Calculated properties

Crystal & Symmetry & System & observed & Theory & Cell volume per atom [Å³/atom] \\
\hline
monoclinic Al2As4B4PSb & Cm & - & - & r2SCAN & 16.9 \\
orthorhombic CMn2ScSi & Cmcm & - & - & r2SCAN & 12.8 \\
PaTl2Po3 & C2/m & - & - & r2SCAN+rVV10 & 37.7 \\
monoclinic S3Se2SiY6 & C2/m & - & - & r2SCAN & 22.8 \\
PdSeS (S fraction 0.75) & P42/m & randomly mixed alloy & - & r2SCAN & 18.0 \\
monoclinic AgO & - & - & volume = 13.33 Å³/atom (diffraction) & r2SCAN & 13.5 \\
monoclinic Cr4Ga3N3Zr2 & C2/c & - & - & r2SCAN & 12.4 \\
tetragonal CoFeNi2 & P4/mmm & +2% (001) biaxial strain & - & r2SCAN & 11.1 \\
Nb2Fe3Pt & P63/mmc & - & - & r2SCAN & 14.5 \\
Rb3TlCe3Se8 & R-3m & - & - & r2SCAN+rVV10 & 33.4 \\
tetragonal HfNbSnTi & P4mm & -0.8% (001) biaxial strain & - & r2SCAN & 19.3 \\
tetragonal Cu2InNi2Zr & P-4m2 & - & - & PET-OMat-S (machine-learned potential) & 14.3 \\
tetragonal SiTe4Y4 & I4/m & - & - & r2SCAN & 31.8 \\
monoclinic F3KSn & P21/m & - & F3KSn (P-1): volume = 19.00 Å³/atom (293 K, diffraction) & PBEsol & 19.9 \\
monoclinic AlCu8In7S8Se8 & C2 & - & - & r2SCANh & 22.4 \\
monoclinic Ga7Sc4Si & Cm & - & - & r2SCAN & 18.1 \\
monoclinic CrFe4LiO8 & C2/m & - & - & r2SCAN+U & 10.3 \\
tetragonal Co4NiPt5 & P4/mmm & P = 1.5 GPa & - & EAM (force field) & 12.7 \\
MnFeF5 & C2/c & - & - & r2SCAN+U & 13.2 \\
monoclinic LiOH·H2O & C2/m & - & volume = 7.59 Å³/atom (diffraction) & r2SCAN+rVV10 & 7.3 \\
NaCu2HgCl6 & C2/c & - & - & r2SCAN+U+rVV10 & 23.6 \\
K2Zn(SeO4)2·6H2O & P21/c & - & - & r2SCAN & 11.1 \\
rhombohedral AcBrGeMg & R-3m & P = 0.5 GPa & - & MACE-MPA-0+D3(BJ) (machine-learned potential) & 28.9 \\
monoclinic BLaO12S3 & C2/c & - & - & r2SCAN & 13.5 \\